Calculated properties

- KLiNb2O6 (R3): r2SCAN meta-GGA calculated electronic band gap 3.26 eV
- Ni$_7$O$_8$ (Fm$\bar{3}$m, #225): r2SCAN+U energy of the lowest non-altermagnetic order relative to the lowest altermagnetic order -77.8 meV per magnetic atom, avg. altermagnetic splitting ΔE$_{avg}$ 0.000 eV, maximal altermagnetic spin-splitting energy 0.00 eV, spin polarisation of the current along its most favourable direction 0.0 %
- La2Ir3Pt (R-3m): r2SCAN meta-GGA cell volume per atom 19.2 Å3/atom
- NaI (Fm$\bar{3}$m, #225): HSE06@PBE calculated electronic band gap 4.64 eV [experiment: band gap 5.89 eV]
- SiMoN$_2$H$_4$ (Amm2, #38), two-dimensional (2D) nanosheet, number of layers: 2: rev-vdW-DF2 energy of cleavage 0.25 J/m2
- Nd3LuN3 (Pm-3m): a learned potential, quasi-harmonic to first order, on a structure that the potential relaxed and DFT didn't average linear thermal expansion coefficient at room temperature (machine-learning potential) 8.8 10⁻⁶/K, MLIP-predicted mean CLTE, 300 K to 1000 K 9.6 10⁻⁶/K, average Grüneisen parameter at room temperature from a machine-learning potential 1.56, thermal pressure coefficient at room temperature from a machine-learning potential 3.27 MPa/K, a-axis CTE at room temperature (MLIP) 8.8 10⁻⁶/K, linear thermal expansion coefficient along the b axis at room temperature from a machine-learned potential 8.8 10⁻⁶/K
- Ba3SrTe4 (Pm-3m), +2% uniaxial strain along [110]: DFT (PBEsol) lowest q = 0 optical phonon frequency ν$_{opt}$ (minus sign if imaginary) 39.08 cm^-1, one-third of the trace of the high-frequency dielectric tensor 6.232, long-wavelength refractive index n$_∞$ averaged over polarisation directions 2.496
- Na$_2$HPO$_4$ (Pmn2$_1$, #31): DFT (PBEsol) largest e$_{33}$ over all crystal orientations 0.88 C m⁻², maximum longitudinal piezoelectric strain coefficient 10.3 pC/N, maximum piezoelectric voltage constant g$_{33}$ 167.9 mV m/N, max. piezoelectric shear coefficient d$_{shear}$ 12.1 pC/N, hydrostatic charge constant (d$_h$) 3.2 pC/N, max. k_t² 12.9 %
- Sb2STe2 (R3m), sheet, 3 layers: PBE+D3(BJ) energy of cleavage 0.59 J/m2
- CdCl2-type MnCl$_2$, double counting: following, kelvin: 600: PBEsol+DMFT at 600 K, paramagnetic E$_g$ (DMFT, paramagnetic) 5.3 eV, largest long-lived local moment along one axis in paramagnetic DMFT 4.9 μ_B, highest DMFT-calculated instantaneous local moment along the quantization axis 4.87 μ_B
- KTi₃NbO₉ (Pmn2₁, #31): HSE06 hybrid DFT calculated direct gap E$_g$^dir 4.37 eV
- KBF$_4$ (I$\bar{4}$2m, #121): r2SCAN+rVV10 (remark: without LO-TO splitting) highest Γ-point phonon frequency 1044 cm^-1
- Mn$_3$ZnBi$_4$ (P6$_3$/mmc, #194): r2SCAN+rVV10 maximum local moment m$_{max}$ 4.00 μ_B, J$_s$ 0.69 T, abs(P(E$_F$)) 51 %, ferromagnetic stabilization energy relative to the lowest competing magnetic order 53.6 meV per magnetic atom
- sphalerite-type CdSe: DFT (PBE) C44 21.62 GPa, Poisson's ratio from the Hill-averaged bulk and shear moduli 0.350, polycrystalline longitudinal elastic wave velocity v$_l$ 3.494 km/s, transverse elastic wave velocity in the polycrystal 1.678 km/s, θ$_D$ from the mean sound velocity 181.1 K [experiment: CdSe (P63mc): Poisson's ratio 0.37, longitudinal speed of sound 3.68 km/s (polycrystal, 295 K, ultrasonic pulse-echo), Debye temperature 181 K; CdSe (hexagonal, class 6mm, P63mc): transverse speed of sound 1540 m/s, or 1.54 km/s (piezoelectrically stiffened shear mode v4D)]
- NiAs-type IrSn, biaxial ε$_∥$ = -1.6%, (0001) plane: optB88-vdW cell volume per atom 20.2 Å3/atom [experiment: unstrained IrSn (P63/mmc): volume 19.05 Å³/atom (diffraction)]
- InPS$_4$ (I$\bar{4}$, #82): r2SCAN+rVV10 with independent particles and r2SCAN+rVV10's gap independent-particle electronic dielectric constant 6.04, Abbe no. 9.6, difference in optical absorption threshold between polarizations 0.38 eV
- As3POS5 (P21/m): r2SCAN+D4 ρ$_{calc}$ 2.98 g/cm3, signed distance to the hull of all other phases (positive above) 47 meV atom⁻¹
- VWCO (R3m): DFT (PBEsol) (remark: without LO-TO splitting) highest Γ-point phonon frequency 785 cm^-1
- CrTeI (I4$_1$md, #109), transition: Curie: r2SCAN+rVV10 fit to orders, mean field mean-field estimate of the Curie point from J$_{ij}$ fitted to spin-configuration energies 521 K
- Au$_2$S (Pn$\bar{3}$m, #224): DFT (PBEsol) (remark: without LO-TO splitting) highest Γ-point phonon frequency 409 cm^-1
- LuIn$_3$(111) surface (Pm$\bar{3}$m, #221), film thickness 5.2 Å: DFT (PBEsol) electron work function 3.72 eV
- SmRu3 (Pm-3m): DFT (PBE) ρ$_{calc}$ 11.06 g/cm3, signed distance to the hull of all other phases (positive above) 499 meV atom⁻¹, N(E$_F$) 1.71 per eV per atom
- Li2Fe3Ni9P7 (P-6): r2SCAN meta-GGA ρ$_{calc}$ 6.26 g/cm3, crystal binding energy relative to isolated atoms 4.54 eV atom⁻¹, N(E$_F$) 0.456 per eV per atom
- EuPbBi$_2$ (P4/mmm, #123): r2SCAN+rVV10 heat of formation -0.55 eV atom⁻¹
- GdMg (P4/mmm): r2SCAN+rVV10 maximum local moment m$_{max}$ 7.52 μ_B, J$_s$ 0.00 T, abs(P(E$_F$)) 0.0 %, ferromagnetic stabilization energy relative to the lowest competing magnetic order -10 meV per magnetic atom [experiment: GdMg (Pm-3m): net moment 2.5 μB/atom (roughly, the net moment of a canted state, at a low temperature, by magnetisation measurements)]
- aeschynite-type CaTa$_2$O$_6$: r2SCAN meta-GGA heat of formation -3.29 eV atom⁻¹
- Bi$_6$UO$_{12}$ (R$\bar{3}$, #148): r2SCAN meta-GGA calculated electronic band gap 1.92 eV
- ThO2 (Fm-3m): r2SCAN meta-GGA heat of formation -4.19 eV atom⁻¹ [experiment: formation enthalpy -1227 kJ/mol (thorianite, cubic, 298 K)]
- pyrochlore Cd$_2$Nb$_2$O$_7$(110) surface: r2SCAN+rVV10 surface ionisation potential from a semi-local functional 7.68 eV, depth of the conduction band minimum below the vacuum level in semilocal DFT 5.14 eV
- CsAu2Sb (I41/amd): HSE06 hybrid DFT calculated electronic band gap 1.49 eV
- alpha-cristobalite GaPO$_4$: r2SCAN+rVV10 magnetization M 0.00 μB per atom
- Lu2O2(SO4) (C2/c): HSE06 hybrid DFT calculated direct gap E$_g$^dir 7.32 eV